1. TiAgNaRb$_2$S$_4$ (space group C222, #21): LAK volume 28.9 Å³ per atom
2. CoHfGe (space group P4/nmm, #129): BEEF-vdW volume 15.5 Å³ per atom
3. α-Ga$_4$GeO$_8$ (space group C2/m, #12): r2SCAN volume 10.8 Å³ per atom; vs lab value: volume = 10.84 Å³/atom (diffraction)
4. TiTa2Si (space group Cmcm): r2SCAN volume 16.8 Å³ per atom
5. Ni4RhCu4 (space group I4/mmm): r2SCAN volume 11.3 Å³ per atom
6. Zn$_6$MgO$_7$ (space group R3m, #160): PBEsol volume 11.8 Å³ per atom
7. quadruple perovskite Mn$_4$Cu$_3$TmO$_{12}$: r2SCAN+U volume 9.5 Å³ per atom
8. ZnSi$_{0.875}$Ge$_{0.125}$N$_2$ (space group Pna2$_1$, #33), random solid solution: r2SCAN volume 10.4 Å³ per atom